Calculated properties

Measurements on ThSe2 (Pnma) find a volume of 25.41 Å³/atom (diffraction). ThSe2 in P4/nmm was studied in PET-OMat-S (machine-learned potential), where its average volume per atom equals 26.4 Å³ per atom.

LaPa6TaO19 in P-6c2 (spin-paired calculation) was studied in r2SCAN, where its average volume per atom equals 15.7 Å³ per atom.

Within PET-MAD-S 1.6 (machine-learned potential), SrAuGaN in P4/nmm is found to have an average volume per atom of 19.2 Å³ per atom.

Within r2SCAN, Sc2Ir5P2 in P4/mmm is found to have an average volume per atom of 15.0 Å³ per atom.

TlPbY15Ni15O56 in C2/m was studied in r2SCAN+U, where its average volume per atom equals 10.9 Å³ per atom.

Within PBEsol, B2CTe in I-42d is found to have an average volume per atom of 11.4 Å³ per atom.

As measured, (N2H6)(C2O2N8) (P-1) has a volume of 8.77 Å³/atom (298 K, diffraction). (N2H6)(C2O2N8) in P-1 was studied in r2SCAN+rVV10, where its average volume per atom equals 8.5 Å³ per atom.

Within HSE06, LiTaF6 in P42/mcm is found to have an average volume per atom of 12.5 Å³ per atom.

Within MACE-MPA-0 (machine-learned potential), LuBiC3N6 in R3 is found to have an average volume per atom of 16.1 Å³ per atom.

In the lab, MgAu (Pm-3m) shows a volume of 17.31 Å³/atom (diffraction). MgAu in Pnma was studied in r2SCAN, where its average volume per atom equals 17.6 Å³ per atom.

LaPdAl4 in Pmma was studied in r2SCAN, where its average volume per atom equals 19.4 Å³ per atom.

In the lab, LaB6 (Pm-3m) shows a volume of 10.26 Å³/atom (diffraction). LaB6 in Pm-3m was studied in AM05, where its average volume per atom equals 10.1 Å³ per atom.